- PbPt3 (AuCu3 I type (L1_2), Pm-3m, 4 atoms per cell): cell volume V (experimental) 66.43 Å³
- RbF (rock-salt, Fm-3m, 8 atoms per cell): cell volume V (experimental) 181.3 Å³
- Sm2Zr2O7 (cubic pyrochlore, Fd-3m, 88 atoms per cell, powder X-ray diffraction): cell volume V (experimental) 1189 Å³
- Mn2Sb (Cu2Sb type, P4/nmm, Z = 2): cell volume V (experimental) 109 Å³
- LaMnPO (P4/nmm, Z = 2, quoted from Nientiedt et al. 1997): cell volume V (experimental) 145.2 Å³
- Si3N4 (α, P31c, 28 atoms per cell): cell volume V (experimental) 292.2 Å³
- EuAgAs (P63/mmc, Z = 2, diffraction): cell volume V (experimental) 143.2 Å³
- Ho2Cu2O5 (Pna21, 36 atoms per cell, diffraction): cell volume V (experimental) 471.4 Å³